compound; symmetry; system; lab value; theory; remark; result
Ti4C3Si; Pmm2; -; -; SevenNet-l3i5 (machine-learned potential); doubtful: it relaxed to a cell whose proportions differ from the given one's by over 8%; lowest optical phonon frequency at Γ (imaginary shown as negative) 102.9 cm-1
scheelite-type YVO4; I41/a; +1% uniaxial strain along [001]; "unstrained YVO4 (I41/amd): size of the birefringence = 0.2225 (single crystal, at 633 nm, 298 K); unstrained YVO4 (tetragonal, I41/amd): refractive index = 2.1 (single crystal, average index)"; DFT (PBEsol); -; "lowest optical phonon frequency at Γ (imaginary shown as negative) 146.4 cm-1; orientationally averaged electronic relative permittivity ε_r,∞ 5.047; directionally averaged long-wavelength refractive index 2.247; signed birefringence (n_ε − n_ω) -0.100"
TaNbMo2P4; Pmm2; -; -; DFT (PBEsol); -; "lowest optical phonon frequency at Γ (imaginary shown as negative) 117.0 cm-1; λ_ep 0.253; conduction-electron mean free path at 300 K 9.571 nm"
B2 CoFe; Pm-3m; ε_biax = -3% in the (111) plane; -; hybrid DFT (HSE06); -; lowest optical phonon frequency at Γ (imaginary shown as negative) 268.6 cm-1
Ag2CdGeS2Te2; Fmm2; -; -; PET-OMat-S (machine-learned potential); -; lowest optical phonon frequency at Γ (imaginary shown as negative) 21.29 cm-1
Au2MoO4; Fd-3m; -; -; DFT (PBEsol); -; lowest optical phonon frequency at Γ (imaginary shown as negative) -224.2 cm-1
BaPb3S4; Cmmm; uniaxial [010] strain of -1.6%; -; DFT (PBEsol); -; lowest optical phonon frequency at Γ (imaginary shown as negative) -30.20 cm-1
PtRh; P-6m2; -; -; optB88-vdW; -; lowest optical phonon frequency at Γ (imaginary shown as negative) 82.86 cm-1
CuPS; Pmn21; -; -; DFT (PBEsol); -; lowest optical phonon frequency at Γ (imaginary shown as negative) 95.56 cm-1
Y2GeMoO8; I-4; -; -; DFT (r2SCAN); -; lowest optical phonon frequency at Γ (imaginary shown as negative) 98.96 cm-1
Sb4Se3; R-3m; -2% uniaxial strain along [1-100]; -; rVV10; -; lowest optical phonon frequency at Γ (imaginary shown as negative) 28.05 cm-1
Cs2TlCl3; Immm; +0.75% biaxial strain in the (001) plane; -; hybrid DFT (HSE06); -; lowest optical phonon frequency at Γ (imaginary shown as negative) -49.80 cm-1
SbS2; C2; -; -; r2SCAN+D3(BJ); -; lowest optical phonon frequency at Γ (imaginary shown as negative) 21.49 cm-1
Sn3Ge3Se2Te4; Cm; at 1.5 GPa; -; r2SCAN+rVV10; -; lowest optical phonon frequency at Γ (imaginary shown as negative) 44.27 cm-1
chalcostibite copper antimony disulfide; -; uniaxial [001] strain of -0.5%; unstrained CuSbS2 (Pnma): thermal conductivity = 1.5 W/(m K) (300 K); DFT (r2SCAN); -; "lowest optical phonon frequency at Γ (imaginary shown as negative) 34.88 cm-1; Tr(κ_L)/3 at 300 K 3.250 W/mK; directionally averaged lattice thermal conductivity at 300 K without isotope scattering 3.260 W/mK"
CaPtGeSi2; I4mm; -; -; hybrid DFT (HSE06); -; lowest optical phonon frequency at Γ (imaginary shown as negative) 104.7 cm-1